DFT results

DFT-HSE06 run on Ag3MoBr2Cl6 (space group C2/m) finished: sizes of the largest moments within atomic spheres (Mo) = 1.79 μB, sizes of the largest moments within atomic spheres (Ag) = 0.25 μB, sizes of the largest moments within atomic spheres (Br) = 0.22 μB
DFT-HSE06 run on Ba3Mn2ZrO9 (space group P63/mmc) finished: sizes of the largest moments within atomic spheres (Mn) = 2.62 μB
DFT-HSE06 run on Rb3LiPtO4 (space group C2/c) finished: sizes of the largest moments within atomic spheres (Pt) = 0.73 μB, sizes of the largest moments within atomic spheres (O) = 0.35 μB
DFT-HSE06 run on Rb2CoF6 (space group Fm-3m) finished: sizes of the largest moments within atomic spheres (Co) = 0.94 μB
DFT-HSE06 run on KLi3Ni4F12 (space group Im-3) finished: sizes of the largest moments within atomic spheres (Ni) = 1.76 μB
DFT-HSE06 run on CsHgNiF6 (space group Imma) finished: sizes of the largest moments within atomic spheres (Ni) = 0.86 μB
DFT-HSE06 run on Sr2Ca6Mn8O21 (space group P1) finished: sizes of the largest moments within atomic spheres (Mn) = 3.29 μB, sizes of the largest moments within atomic spheres (O) = 0.12 μB
DFT-HSE06 run on CaCmV2O6 (space group Pc) finished: sizes of the largest moments within atomic spheres (Cm) = 6.43 μB, sizes of the largest moments within atomic spheres (V) = 1.45 μB
DFT-HSE06 run on rhodonite (CaMn4Si5O15) finished: sizes of the largest moments within atomic spheres (Mn) = 4.26 μB
DFT-HSE06 run on NiCo2AsO6 (space group R3) finished: sizes of the largest moments within atomic spheres (Co) = 2.58 μB, sizes of the largest moments within atomic spheres (Ni) = 1.70 μB
DFT-HSE06 run on Rb5Ce2F12 (space group C2/m) finished: sizes of the largest moments within atomic spheres (Ce) = 0.48 μB
DFT-HSE06 run on Fr2FeF6 (space group I4/mmm) finished: sizes of the largest moments within atomic spheres (Fe) = 3.26 μB
DFT-HSE06 run on Ba2FeSbO6 (space group Fm-3m) finished: sizes of the largest moments within atomic spheres (Fe) = 4.07 μB
DFT-HSE06 run on brown phase BaNd2CuO5 (remark: 4f moments left out) finished: sizes of the largest moments within atomic spheres (Cu) = 0.69 μB
DFT-HSE06 run on Co2NpBr8 (space group C2/m) finished: sizes of the largest moments within atomic spheres (Np) = 3.00 μB, sizes of the largest moments within atomic spheres (Co) = 2.57 μB
DFT-HSE06 run on brownmillerite Ca2Fe2O5 finished: sizes of the largest moments within atomic spheres (Fe) = 3.94 μB, sizes of the largest moments within atomic spheres (O) = 0.12 μB [measured: ordered moment = 4.5 μB (for Fe, 4.2 K)]
DFT-HSE06 run on CaFeF4 (space group I4/mcm) finished: sizes of the largest moments within atomic spheres (Fe) = 3.46 μB
DFT-HSE06 run on MnSnGe2Br8 (space group P-1) finished: sizes of the largest moments within atomic spheres (Mn) = 4.54 μB
DFT-HSE06 run on LiRuF4 (space group P21/c) finished: sizes of the largest moments within atomic spheres (Ru) = 0.64 μB
DFT-HSE06 run on Cs2NaZrI6 (space group C2/m) finished: sizes of the largest moments within atomic spheres (Zr) = 0.67 μB
DFT-HSE06 run on NiMn(SeO4)2 (space group P-3m1) finished: sizes of the largest moments within atomic spheres (Mn) = 4.42 μB, sizes of the largest moments within atomic spheres (Ni) = 1.74 μB
DFT-HSE06 run on MgAlCrO4 (space group Imma) finished: sizes of the largest moments within atomic spheres (Cr) = 2.46 μB
DFT-HSE06 run on monoclinic Cu2O(SeO3) finished: sizes of the largest moments within atomic spheres (Cu) = 0.74 μB, sizes of the largest moments within atomic spheres (O) = 0.15 μB [measured: Cu2O(SeO3) (cubic chiral, P213): ordered moment = 0.92 μB (for Cu, 20 K, neutron powder diffraction)]
DFT-HSE06 run on Rb2CrO3 (space group C2/c) finished: sizes of the largest moments within atomic spheres (Cr) = 1.60 μB